Researchers measured EuNi10P6 (Pnma, Z = 4, diffraction) and found that its unit cell volume is 899.6 Å³.

Researchers measured MgTe (wurtzite, P63mc, 4 atoms per cell) and found that its unit cell volume is 130.5 Å³.

Researchers measured Nb7B6C3 (Cmmm, Z = 2, diffraction) and found that its unit cell volume is 337 Å³.

When Nb7Fe3B8 (P6/mmm, 18 atoms per cell, 295 K, diffraction) is measured, the unit cell volume is 198.2 Å³.